We ran GGA-PBEsol on monoclinic Ca1 O6 Sr2 Te1 (P2₁/c, monoclinic) and found that its calculated energy gap is 3.5 eV. When Ca1 O6 Sr2 Te1 (P21/c) is measured, the band gap is 3.75 eV (monoclinic double perovskite, ceramic, UV-vis diffuse reflectance). When rhombohedral In2 Te6 Zn3 (R3, rhombohedral) is calculated with HSE, the calculated energy gap is 1.6 eV.